Q: What does r²SCAN give for lithium cobalt germanide (Li2CoGe) (space group No. 216)?
A: The formation energy is -0.17 eV per atom.

Task: estimate the GGA-PBEsol result for chromium iron aluminum boride (CrFe2AlB4) (space group No. 47).
Answer: largest atomic moment 1.11 μB, magnetisation 0.44 T, size of the spin polarisation at Fermi level 12 % and lead of parallel spins over the best other order 16 meV per magnetic atom

Task: estimate the PBE result for the La/GaAs(110) interface with an interlayer of 2 atomic layers of AlP.
Answer: electron barrier 0.879 eV, work of separation 1.94 J/m² and pinning slope S 0.17

Q: What does HSE give for thorium silver arsenide (ThAg2As2) (space group No. 164)?
A: The formation energy is -0.73 eV per atom.

Q: What does rev-vdW-DF2 give for Fe_W in tungsten tantalum telluride (WTaTe4) (space group No. 187) (site fraction 1/4)?
A: The density of states within about 0.4 eV of the Fermi level is 0.557 states/eV per atom, the spin polarisation near the Fermi level is 10.06 %, the net spin moment of the cell is 1.377 μB and the largest spin moment on one atom is 1.557 μB.

Q: What does PET-OMat-S (machine-learned potential) give for antiperovskite Sc3InN (space group No. 221) (remark: without LO-TO splitting)?
A: The highest zone-center phonon frequency is 466 cm⁻¹.

Q: What does r²SCAN give for sodium ytterbium sulfide (NaYbS2) (space group No. 166)?
A: The largest atomic moment is 0.76 μB, the magnetisation is 0.00 T, the size of the spin polarisation at Fermi level is 0.0 % and the lead of parallel spins over the best other order is -8 meV per magnetic atom.
Experimentally, NaYbS2 (R-3m) has a saturation moment per atom of 0.4 μB (in a saturating field, in the basal plane, high-field magnetization).

Task: estimate the r²SCAN+U result for zinc vanadium oxide (Zn2VO4) (space group No. 74).
Answer: largest atomic moment 0.80 μB, magnetisation 0.00 T and lead of parallel spins over the best other order -7 meV per magnetic atom

Task: estimate the GGA-PBEsol result for strontium manganese chloride (SrMnCl4) (space group No. 88) (compare: mixture).
Answer: band gap in PBEsol 2.67 eV

Task: estimate the GGA-PBEsol result for ordered SbTe0.5Se0.5 (space group No. 166).
Answer: density 6.849 g/cm³, mean distance to the nearest neighbour 2.995 Å, lattice constant a 4.527 Å, lattice constant c 18.45 Å and mean distance from the Sb site to its 6 nearest neighbours 3.035 Å

Task: estimate the r²SCAN with independent particles and HSE06's gap, at 589 nm result for mercury tin fluoride (HgSnF6) (space group No. 148).
Answer: birefringence at 589 nm, if that lies below the direct gap 0.012 and refractive index at 589 nm, if that lies below the direct gap 1.55

Task: estimate the GGA-PBEsol result for RuAgCu2 intermetallic (space group No. 156).
Answer: density of states within about 0.2 eV of the Fermi level 0.818 states/eV per atom, mean Fermi velocity 4.202 10⁵ m/s, Drude plasma energy (mean over directions) 6.263 eV, Drude plasma energy (in the basal plane) 6.773 eV, Drude plasma energy (along c) 5.094 eV and resistivity times mean free path, ρλ (mean over directions) 7.013 10⁻¹⁶ Ω m²

Task: estimate the r²SCAN result for KZn(CO3)F (space group No. 174) (remark: without LO-TO splitting).
Answer: highest zone-center phonon frequency 1451 cm⁻¹

Task: estimate the DFT-LDA result for ordered Mg0.5Cd0.5Se (space group No. 156).
Answer: formation energy -0.89 eV per atom

Task: estimate the r²SCAN result for radium ruthenium oxide (RaRu2O6) (space group No. 162).
Answer: density 6.20 g/cm³ and cohesive energy 5.03 eV/atom

Task: estimate the HSE06@PBE result for Hf3GeO8 (space group No. 25).
Answer: computed smallest direct gap 3.638 eV

Q: What does HSE06@PBE give for the (010) surface of tin magnesium oxide (SnMgO2) (space group No. 11) (d_slab = 3.5 Å)?
A: The surface electron affinity is 2.68 eV.

Task: estimate the r²SCAN result for L21 Ru2TiSn.
Answer: formation energy -0.65 eV per atom

Q: What does GGA-PBEsol give for MgO (space group Fm-3m) (-0.8% uniaxial strain along [001])?
A: The density is 3.603 g/cm³, the mean distance to the nearest neighbour is 2.088 Å, the shortest distance from O to its first shell of neighbours is 2.088 Å, the longest distance from O to its first shell of neighbours is 2.109 Å and the mean transverse strain is 0.191 %.
In the lab, unstrained MgO (Fm-3m) shows a density of 3.58 g/cm³ (Irtran 5).

Q: What does r²SCAN give for V2NiSb6 (space group I4/m)?
A: The largest atomic moment is 1.66 μB, the magnetisation is 0.00 T, the size of the spin polarisation at Fermi level is 0.0 % and the lead of parallel spins over the best other order is -38 meV per magnetic atom.

Q: What does HSE give for strontium calcium zirconium oxide (SrCaZr2O6) (space group No. 123)?
A: The computed smallest direct gap is 5.330 eV.

Task: estimate the r²SCAN result for potassium copper sulfide (KCu4S3) (space group No. 123) (treated as non-magnetic).
Answer: density 4.68 g/cm³, cohesive energy 3.68 eV/atom and states at Fermi level 0.42 per eV per atom
Experiment gives KCu4S3 (tetragonal, P4/mmm) a density of 4.565 g/cm³ (X-ray density).

Q: What does WC give for AlCoCu2 intermetallic (space group No. 99)?
A: The computed band gap is 0.00 eV.

Q: What does DFT-LDA give for a nanosheet of MoSSe (space group No. 186) (3L)?
A: The cleavage energy is 0.38 J/m².